First-principles data

Compound; Symmetry; Case; observed; Theory; Remark; Calculated Eg [eV]
Ag₂BePbSe₄; I-4, no. 82; -; -; r²SCAN+rVV10; doubtful: the gap is so narrow that the bands may be crossed or inverted; 0.14
BeTiN2; I-42d; -; -; r²SCAN+rVV10; -; 2.29
ordered Y₃Sc₀.₅In₀.₅N₄; P2/m, no. 10; -; -; HSE06; -; 1.47
C₂Hf₃N₂Ru; R-3m, no. 166; -; -; PBEsol; -; 0.00
Ba₂IrS₆Sr; Fm-3m, no. 225; -; -; r2SCAN; doubtful: a missing or small moment may come from starting with too little spin, or none; 0.00
Al₇AsSb₆; I-4m2, no. 119; -; -; HSE06; -; 1.55
lutetium scandate; P6₃cm, no. 185; -; -; HSE06; -; 4.71
Au₂InSn; I-4m2, no. 119; -; -; HSE06; -; 0.00
dinickel germanide; P-3m1, no. 164; -; -; HSE06; -; 0.00
gadolinium metaborate; C2/c, no. 15; -; -; HSE06; -; 7.27
MnBr2; P-3m1; -; MnBr2 (P-3m1): band gap = 4.4 eV (film, 1 layer, 1.7 K, scanning tunnelling spectroscopy); BLYP; it relaxed far from the starting structure; 1.96
As₃KSi₃; Cmc2₁, no. 36; -; -; HSE06; -; 1.68
C₁₃H₁₂F₃N₅; P-1, no. 2; -; -; HSE06; -; 3.52
Ta3NbO10; Cm; at 8 GPa; -; evGW0@r²SCAN; doubtful: the cell's symmetry or starting geometry may have kept it from a lower structure; 4.24
Al₅AsGaP₅; Cm, no. 8; -; -; Hartree-Fock; -; 7.64
AlCuMg₂Se₄; I-42m, no. 121; -; -; DD-r²SCANH; -; 3.26
Ca₈Co₃O₂₈Si₈Zn; P-4, no. 81; -; -; HSE06; -; 4.44
PuI3; R-3; -; -; HSE06; -; 2.73
Hf₃O₁₀Sr₄; Cmce, no. 64; -; -; HSE06; -; 5.76
Er₂N₄TbY; P2/m, no. 10; -; -; HSE06; 4f levels left out; 0.94
Mg₄O₃₀Zr₁₃; P1, no. 1; -; -; DD-RSH-CAM with spin-orbit coupling; -; 6.63
C₃H₄KN₉O₃; P-1, no. 2; -; -; r²SCAN+rVV10; -; 2.59
HgI₄SnTl₂; C2/m, no. 12; -; -; HSE06; -; 1.82
GeO2; C2; -; GeO2 (amorphous): optical gap = 5.6 eV (absorption edge, fused glass); HSE06; -; 5.38
SrIn2O4; Pnma; -; band gap = 3.6 eV (tunnel structure); HSE06; -; 3.46
KO₃RbTi; P2₁/m, no. 11; -; -; HSE06; -; 5.28
orthorhombic magnesium silicon nitride; -; +2.4% strain applied along the [100] axis; unstrained MgSiN2 (Pna21): band gap = 5.6 eV (X-ray emission and absorption); PBEsol; -; 3.90
Cu₂IrNi; C2/m, no. 12; -; -; r2SCAN; -; 0.00
strontium hafnate; P4mm, no. 99; -; SrHfO3 (cubic perovskite, Pm-3m): band gap = 6.1 eV; HSE06; -; 5.36
BeTa; Cmcm, no. 63; -; -; HSE06; -; 0.00
GaMn₂Nb; Fm-3m, no. 225; -; -; r²SCAN+rVV10; -; 0.00
Mg₂PoSe; I-42d, no. 122; -; -; HSE06; -; 2.33